Computed values

With r2SCAN+U, we obtain for Zn2CrTa2O8 (space group #15) a shortest Ta–O distance of 1.85 Å, a shortest Zn–O distance of 1.95 Å and a shortest Cr–O distance of 2.02 Å.
Calculations on Cs3BiF (space group P21/c) with r2SCAN+rVV10 yield a distance to the convex hull of 61 meV atom⁻¹, a cohesive energy of 2.60 eV atom⁻¹, a density ρ of 5.01 g/cm³ and a spin-orbit-corrected formation energy per atom of -1.443 eV atom⁻¹.
Calculations on La2Y3Sn4 (space group #14) with r2SCAN yield a Fermi-level DOS projected onto La 5d orbitals (per eV per La atom) of 0.54, a Fermi-level DOS projected onto La 4f orbitals (per eV per La atom) of 0.074, a Fermi-level DOS projected onto Y 4d orbitals (per eV per Y atom) of 0.66, a Fermi-level DOS projected onto Sn 5s orbitals (per eV per Sn atom) of 0.016 and a Fermi-level DOS projected onto Sn 5p orbitals (per eV per Sn atom) of 0.31.
With G0W0@r2SCAN, we obtain for TlHgCl3 (space group #62) (lattice parameters and atomic positions from r2SCAN+rVV10) a calculated minimum direct band gap of 4.34 eV. Experiment gives TlHgCl3 (Pnma) a band gap of 2.74 eV (single crystal, 292 K, optical absorption edge).
Calculations on Cr3TaSe8 (space group #194) with r2SCAN yield a density ρ of 6.03 g/cm³, an E_hull (compound itself excluded from the hull) of 116 meV atom⁻¹ and a cohesive energy of 3.88 eV atom⁻¹.
With r2SCAN, we obtain for YHfPd2 (space group #166) an E_form of -0.71 eV atom⁻¹.
Calculations on Na2Ti6O13 (space group #12) (using the r²SCAN-relaxed structure) with r2SCAN with independent particles and HSE06's gap, where absorption reaches 1 per μm yield a calculated optical gap E_opt of 4.66 eV. Experiment gives it a band gap of 3.5 eV (powder).
Calculations on the (110) surface of CoCr2Se4 (space group C2/m) (ending in Se over Cr, from the bulk band edges) with HSE06 yield an E_vac − E_VBM of 5.80 eV.
With HSE06, we obtain for BiSbF8 (space group #11) a calculated minimum direct band gap of 5.29 eV, a bandgap calculated with spin–orbit coupling (SOC) of 4.94 eV and a calculated minimum vertical band gap in the presence of SOC of 5.04 eV.
Calculations on V2Re7 (space group #164) with r2SCAN yield a unit-cell edge length a of 4.337 Å, a lattice parameter c of 7.959 Å, a density ρ of 18.00 g/cm³, a ⟨dNN⟩ of 2.595 Å, a minimum distance from V to its nearest neighbors of 2.560 Å and a maximum first-shell V–neighbour separation r_max of 2.655 Å.
Calculations on CuAlSeS (space group #9) with HSE06 yield a calculated minimum direct band gap of 2.68 eV, a density ρ of 4.14 g/cm³ and an E_hull (compound itself excluded from the hull) of 6 meV atom⁻¹.
Calculations on alpha-BeSO4 with r2SCAN yield a single-crystal elastic constant C16 of -3.6 GPa.
Calculations on a-Se-Si-As (11 at.% Si and 6 at.% As, balance Se) with r2SCAN+rVV10 (remark: a learned potential made the glass; this method failed its lab check; its conductivities tend to be low) yield an Allen-Feldman thermal conductivity at 600 K of 0.131 W m-1 K-1.
Calculations on Zr2Ti (space group #63) with r2SCAN yield an E_form of 0.04 eV atom⁻¹.
Calculations on Li4Zn(PO4)2 (space group P21/c) with r2SCAN yield a distance to the convex hull of 3 meV atom⁻¹, a cohesive energy of 4.95 eV atom⁻¹ and a density ρ of 2.91 g/cm³.
Calculations on Sr3CuAg2As3 (space group #155) ((10-10) biaxial strain, ε = -1%) with r2SCAN yield a lattice parameter c of 12.97 Å, a density ρ of 5.892 g/cm³, a ⟨dNN⟩ of 2.731 Å, a minimum distance from As to its nearest neighbors of 2.393 Å, a maximum first-shell As–neighbour separation r_max of 2.605 Å and a lattice strain Δd/d0 of the (10-10) planes of 0.520 %.
Calculations on In4BiSb3S8 (space group #166) with r2SCAN (remark: doubtful: the cell and its end members may not have kept one structure) yield a ΔH_mix relative to InBiS2 (R-3m) and InSbS2 (R-3m) of -1.095 meV atom⁻¹.
With r2SCAN+rVV10, we obtain for ZnS(110) [F-43m]/Bi2GeTe4(0001) [R-3m] a W_sep of 0.261 J/m^2, a smallest cross-interface atomic separation of 3.26 Å and an interface dipole barrier of 0.294 eV.
Calculations on Ca8Ir2Cu (space group #8) with r2SCAN yield an E_form of -0.19 eV atom⁻¹.
With r2SCAN, we obtain for TiAl2Ge (space group #139) an average volume per atom of 15.5 Å^3/atom.
Calculations on Hf2Ge (space group #140) with r2SCAN yield a Fermi-level DOS projected onto Hf 5d orbitals (per eV per Hf atom) of 0.46, a Fermi-level DOS projected onto Ge 4s orbitals (per eV per Ge atom) of 0.011 and a Fermi-level DOS projected onto Ge 4p orbitals (per eV per Ge atom) of 0.084.
With r2SCAN, we obtain for LiHgZn3InS6 (space group #6) a density ρ of 4.82 g/cm³, an E_hull (compound itself excluded from the hull) of 39 meV atom⁻¹ and a cohesive energy of 3.07 eV atom⁻¹.
Calculations on Cs2Cu3CoF12 (space group #1) with r2SCAN+U yield an E_form of -2.22 eV atom⁻¹.
With r2SCAN, we obtain for TaV2C2 (space group #139) a magnetic moment per atom of 0.00 Bohr magnetons per atom.